Computed values

amorphous Ga2O3, S on O's site by HSE06 (remark: this method missed its lab check; a learned potential made the glass; only 2 of 6 sites gave a value) -> standard deviation over sites of the vertical charge transition level above the VBM, charge +1 to +2 0.40 eV
Tl3CdNi2F9 [P-3m1, #164] by r2SCAN+U -> energy above the hull (EAH) 0.0 meV/atom, crystal density 7.65 g/cm3, spin-orbit-corrected formation energy per atom -2.173 eV atom⁻¹
cubic BN (110) with a Li2Te (110) overlayer by r2SCAN+rVV10 -> work of separation 0.28 J m-2, minimum atom–atom distance between film and substrate 2.18 Å, interfacial dipole energy 0.64 eV
BaLa2ZnS5 [I4/mcm, #140], electrons by HSE06+SOC -> thermoelectric power at 900 K and a carrier density of 1e+18 cm⁻³ -568 uV/K, thermoelectric power at 900 K and a carrier density of 1e+19 cm⁻³ -372 uV/K, thermoelectric power at 900 K and a carrier density of 1e+20 cm⁻³ -189 uV/K, thermoelectric power at 900 K and a carrier density of 1e+21 cm⁻³ -51 uV/K
InF3 [R-3c], -3% biaxial strain in the (0001) plane by LDA -> conduction-band effective mass 0.60 mₑ
Lu5GaS9 [P-1], S vacancy, site 2i at 0.09 0.98 0.81 by HSE06 (remark: further charges may be stable) -> (+/2+) defect level above the top of the valence band 1.84 eV, (+/2+) defect level below the bottom of the conduction band 0.92 eV, (0/+) defect level above the top of the valence band 2.46 eV, (0/+) defect level below the bottom of the conduction band 0.29 eV
LaZn4Ge3 [P4/mmm, #123] by r²SCAN -> lightness in the CIE L*a*b* color space 80, a* coordinate in CIELAB color space 1, color parameter b* -1, colour coordinate C* (CIELAB) 2
RuAs3O9 [P-1, #2] by r²SCAN -> bulk modulus divided by modulus of rigidity 0.97, speed of sound (longitudinal) 3.62 km/s, sound velocity v_T (shear mode) 2.39 km/s, mean sound velocity v_m 2.62 km/s, Debye temperature 310 K, minimal lattice thermal conductivity (k_min) 0.74 W/(m·K)
C14H16N4S2Si [P-1, #2] by r2SCAN+rVV10 -> C 2p orbital occupancy per atom 2.8, normalized first moment of the occupied C 2p projected density of states about the VBM -5.72 eV, S 3p orbital occupancy per atom 4.4, normalized first moment of the occupied S 3p projected density of states about the VBM -1.67 eV
KInTe2 (110) with an InN (0001)A overlayer by r2SCAN+rVV10 -> work of separation 0.929 J m-2, minimum atom–atom distance between film and substrate 2.66 Å, interfacial dipole energy 1.02 eV
TiTa3Mn2 [P4/mmm, #123] by r²SCAN -> ⟨V_Bader⟩(Ti) 11.3 Å³, ⟨V_Bader⟩(Ta) 17.3 Å³, ⟨V_Bader⟩(Mn) 14.0 Å³
HgCdZnF6 [P-31c] by r²SCAN -> valence-band separation E_v1 − E_v2 0.00 eV
Ga6AlBN4As4 [P1, #1] by PBEsol -> average volume per atom 15.5 Å³ per atom
CaMgVI6 [P312, #149], ε_biax = -1% in the (0001) plane by r2SCAN+D3(BJ) (remark: without LO-TO splitting) -> maximum zone-center phonon frequency (no LO-TO splitting) 235 cm^-1
AuMg4 [I4/mmm, #139] by r2SCAN+SOC -> density of states within about 0.2 eV of the Fermi energy 0.326 states/eV per atom
Pd5Ru [Cmmm, #65] by PBEsol+DMFT -> maximum long-time d-shell magnetic moment in the paramagnetic phase 1.023 Bohr magnetons, largest instantaneous d-shell moment m_inst 1.860 Bohr magnetons, mass enhancement m*/m 1.563
Y5C3P [P21/m, #11] by r²SCAN -> maximum local moment m_max 0.15 Bohr magnetons, μ_0M 0.10 T, Fermi-level spin polarization magnitude 54 %
orthorhombic GeS2, temp. 600 K by r2SCAN+rVV10 -> median speed of the phonons responsible for heat conduction along the hardest heat-flow direction 1.3 km/s, τ_median of heat carriers along the axis of smallest κ 5.0 ps
LiSnAs [P63mc, #186] by HSE12 -> theoretical energy gap 0.00 eV
Mg2CdSeS2 [Cmc21, #36], temp. 300 K by r2SCAN+rVV10 -> force from third-order IFCs as % of that from second-order IFCs at classical thermal displacements 22, percent 4-phonon contribution to τ⁻¹ of heat-carrying phonons 13, Wigner coherence term as a percentage of total κ_L 2
CuAlTe2(112) [I-42d, #122] by r2SCAN+rVV10 (remark: may be polar) -> specific surface energy 0.62 J m-2
Cu(H3PO4)2(H2PO4)2 [P-1] by r2SCAN+U+rVV10 -> d_NN(H–O) 0.98 Å, d_NN(P–O) 1.51 Å, d_NN(Cu–O) 1.94 Å
Nb2Te3 [C2/m], at 600 K by r2SCAN+rVV10 -> median phonon group velocity (heat-carrying modes, κ_max direction) 1.6 km/s, τ_median of heat carriers along the axis of largest κ 3.9 ps
NaOH [R3m, #160] by SevenNet-l3i5 (machine-learned potential) -> average volume per atom 10.6 Å³ per atom [measured: NaOH (P21/m): volume = 10.98 Å³/atom (diffraction)]
ordered W0.75Mo0.25Te0.5Se0.5S [P3m1, #156] by r2SCAN+rVV10 -> W 5d orbital occupancy per atom 5.0, tungsten 5d band centre (filled states only, Fermi level at zero) -3.55 eV, Mo 4d orbital occupancy per atom 5.1, molybdenum 4d band centre (filled states only, Fermi level at zero) -4.18 eV, Te 5s orbital occupancy per atom 1.8, tellurium 5s band centre (filled states only, Fermi level at zero) -11.59 eV
PbRh3O6 [Cmmm, #65] by r²SCAN -> d_NN(Rh–O) 1.97 Å, d_NN(Pb–O) 2.35 Å
TiO2, Ag migration by the interstitial mechanism, anatase, charge +2, unpaired electrons: 1 by RPA+ on r2SCAN's orbitals (remark: this method missed its lab check) -> migration energy E_m for 3D transport 1.05 eV
Rb3Co2F9 [C2, #5] by r2SCAN+U -> T_N 73 K, magnetic transition temperature (MFA) 190 K, Θ_CW -202 K, magnon energy bandwidth 24 meV, maximum magnon velocity v_max 8.8 km/s, minimum magnon velocity v_min 1.3 km/s
Ca3W2N6 [I4/mmm, #139], ε_biax = -3.6% in the (001) plane by PET-MAD-S 1.6 (machine-learned potential) -> lowest zone-center optical phonon frequency (negative if imaginary) 17.23 cm^-1
IrCuGa4 [I422] by PET-OMat-S (machine-learned potential) -> elastic stiffness c44 20.54 GPa, ν_H 0.393, aggregate compressional wave velocity V_P 3.951 km/s, S-wave velocity of the polycrystalline material 1.662 km/s, θ_D from the mean sound velocity 222.3 K
melt-quenched amorphous O45.45Si36.36N18.18, missing O atom, site-averaged, E_F at the VBM, chemical potential referenced to molecular O2 by HSE06 (remark: this method failed its lab check in oxides; a learned potential made the glass; HSE06 spreads holes too much in silica) -> ΔE_f (charge state +2) 3.57 eV, ΔE_f (charge state +1) 4.71 eV, ΔE_f (charge state 0) 5.01 eV, ΔE_f (charge state -1) 9.77 eV, ΔE_f (charge state -2) 13.95 eV
Ca2CuIn8 [P4/mmm, #123] by r²SCAN -> ⟨V_Bader⟩(Ca) 14.3 Å³, ⟨V_Bader⟩(Cu) 16.9 Å³, ⟨V_Bader⟩(In) 27.7 Å³